Calculated properties

Within r2SCAN, ScTiRu2 [P4/mmm] is found to have an occupation n_3d per Sc atom of 1.8, an occupied Sc 3d band center relative to the Fermi level of -1.90 eV, an occupation n_3d per Ti atom of 2.7, an occupied Ti 3d band center relative to the Fermi level of -2.15 eV, an occupation n_4d per Ru atom of 7.5 and an occupied Ru 4d band center relative to the Fermi level of -2.10 eV. Within r2SCAN, CaPt4Au8 [I4/mmm] (remark: metallic, and in good metals electrons carry most of the heat) is found to have a ratio of bulk to shear moduli (K/G) of 3.93, a P-wave velocity VP of 3.18 km/s, a shear-wave speed cs of 1.38 km/s, an average sound velocity of 1.56 km/s, a θD of 176 K and a theoretical minimum κL of 0.47 W m-1 K-1. AlZr4N3 [P63/mmc] was studied in r2SCAN, where its average QTAIM charge of Al equals -0.93 e, its average QTAIM charge of Zr equals 1.70 e and its average QTAIM charge of N equals -1.96 e. Within HSE06, Y_{Sn} in α-SnO [P4/nmm] (remark: shallow levels aren't counted) is found to have an only stable charge state of 1 e. Ba2Au3Zn4Al [P-4m2] was studied in r2SCAN, where its calculated E_gap equals 0.0 eV. K2HfO3 [P63/mcm] was studied in HSE06, where its calculated smallest direct gap equals 5.77 eV. Cu3Ag [C2/m] was studied in r2SCAN, where its stiffness coefficient c46 equals 4.6 GPa. Within r2SCAN+rVV10, C16H14O6Zn [P21] is found to have a rate of change of the band gap with pressure of -56.9 meV/GPa, a calculated ∂Eg/∂(ln V) of 1.03 eV, a calculated aV (lowest direct gap) of 0.89 eV and a bulk modulus B of 18.1 GPa. Within r2SCAN + spin-orbit coupling, CB electrons in LuNbO4 [C2/m] is found to have a Seebeck coefficient (1e+18 cm⁻³ doping, 300 K) of -539 uV/K, a Seebeck coefficient (1e+19 cm⁻³ doping, 300 K) of -342 uV/K, a Seebeck coefficient (1e+20 cm⁻³ doping, 300 K) of -161 uV/K and a Seebeck coefficient (1e+21 cm⁻³ doping, 300 K) of -45 uV/K. Ge_{As} in Na8GeAs4 [Fd-3m] was studied in r2SCAN with HSE06 band edges (remark: further charges may be stable), where its number of unpaired electrons in the 0 charge state equals 1. HfSc2Cu3Al6 [C2/m] was studied in r2SCAN, where its formation energy equals -0.4 eV per atom. Within r2SCAN, Sc6GeS3 [P21/m] is found to have an electric field gradient Vzz at Ge of -6.40 ×10²¹ V/m², an asymmetry parameter of the electric field gradient at Ge of 0.45, a magnitude of the Ge quadrupole coupling constant of 30.4 MHz and a position of the highest-frequency peak in the germanium NQR spectrum of 4.98 MHz. Within PBEsol, Sr2ZnPAs [Cmc21] is found to have a lowest optical phonon frequency at Γ (imaginary shown as negative) of 76.36 cm⁻¹, a direction-averaged lattice contribution to the thermal conductivity at room temperature of 1.912 W m-1 K-1 and an isotropic average of the lattice thermal conductivity tensor at room temperature in the absence of isotopic disorder of 1.923 W m-1 K-1. Within PBEsol+DMFT, ordered Hf1.5Ti0.5CGe [P3m1] is found to have a largest long-lived d-shell local moment in the paramagnetic state of 0.081 μ_B and a largest unscreened (instantaneous) d-shell local moment of 1.554 μ_B. MgPd8Te2 [C2/m] was studied in r2SCAN, where its average QTAIM charge of Mg equals 1.61 e, its average QTAIM charge of Pd equals -0.28 e and its average QTAIM charge of Te equals 0.31 e. Within r2SCAN+rVV10, AgTe3 [I4/mmm] is found to have an imaginary part of the dielectric constant due to interband transitions at 0.5 eV of 67, an imaginary part of the dielectric constant due to interband transitions at 0.75 eV of 20, an imaginary part of the dielectric constant due to interband transitions at 1 eV of 22, an imaginary part of the dielectric constant due to interband transitions at 1.25 eV of 23, an imaginary part of the dielectric constant due to interband transitions at 1.5 eV of 25 and an imaginary part of the dielectric constant due to interband transitions at 2 eV of 24. Zn2TaN3 [P63mc] was studied in r2SCAN, where its shear modulus equals 61 GPa and its Young modulus equals 162 GPa. NiRh2 [Pmmm] was studied in r2SCAN, where its net spin moment equals 0.0 Bohr magnetons per atom. ZrVNi [Amm2] was studied in r2SCAN, where its free-carrier plasma frequency equals 1.94 eV, its √⟨v_F²⟩ equals 1.47 ×10⁵ m/s, its resistivity–mean free path product (ρλ) equals 21.4 ×10⁻¹⁶ Ω m², its lowest free-carrier plasma energy equals 1.76 eV, its highest plasma frequency ωp in any direction equals 2.10 eV and its figure of merit ρλ along the optimal transport axis equals 18.2 ×10⁻¹⁶ Ω m². Within HSE06, P_{La} in a-O63.64La18.18Si18.18 (remark: this method missed its lab check; a learned potential made the glass; often inside a band) is found to have a spread (1σ) across sites of the vertical defect level above Ev for charge +1 to +2 of 0.26 eV. Within r2SCAN, CaHgSiO4·H2O [Cc] is found to have a formation energy of -2.0 eV per atom. Within G0W0@HSE06 with spin-orbit coupling, Sb2Po2S [R-3m] (start: HSE06) is found to have a class margin from G₀W₀ quasiparticle energies of 0.55 eV, an E_inv (G0W0, negative for inverted bands) of -0.73 eV and a lasting inversion energy E_inv at the G_0W_0 level of -0.55 eV. Neutral V_{Mg} (site 5 of 5) in Mg12AuIn3 [P4/mmm] (32-atom host supercell) was studied in PBEsol (remark: doubtful), where its density of states N(E) averaged over approximately EF ± 0.4 eV equals 0.446 states/eV per atom. Na5TlF6 [C2/m] was studied in r2SCAN, where its E_above_hull equals 63 meV/atom, its cohesion energy equals 3.77 eV per atom, its density equals 4.31 g/cc and its energy of formation including the spin-orbit interaction equals -2.696 eV per atom. Within r2SCAN, Cu2O [Fd-3m] is found to have a cell volume per atom of 24 Å^3/atom. Experiment gives Cu2O (Pn-3m) a volume of 12.96 Å³/atom (diffraction). BaIn4GeSi2 [P4/mmm] was studied in PBEsol, where its B0 equals 48 GPa. Within PBEsol, ordered AlAs0.75Sb0.25 [Cm] is found to have a formation energy of -0.3 eV per atom. La4BiPSe2 [P2/m] was studied in r2SCAN+rVV10, where its CIE L* equals 60, its a* value equals -3, its color parameter b* equals -2 and its CIELAB chroma C* equals 4. CaPdSi2 [Cmcm] was studied in r2SCAN, where its magnitude of the Pd quadrupole coupling constant equals 92.2 MHz and its position of the highest-frequency peak in the palladium NQR spectrum equals 27.2 MHz. Ca4Mg3Ag [P4/mmm] was studied in r2SCAN, where its density of states at the Fermi level equals 0.79 per eV per atom. Within vdW-DF3-opt2, tausonite (SrTiO3) is found to have a unit cell dimension a of 3.907 Å. Measurements on SrTiO3 (Pm-3m) find a = 3.904 Å (cubic perovskite, 300 K, X-ray diffraction). AuCrS2 [R-3m] (+1% equibiaxial strain in (10-10)) was studied in r2SCAN50, where its net spin moment equals 0.0 Bohr magnetons per atom.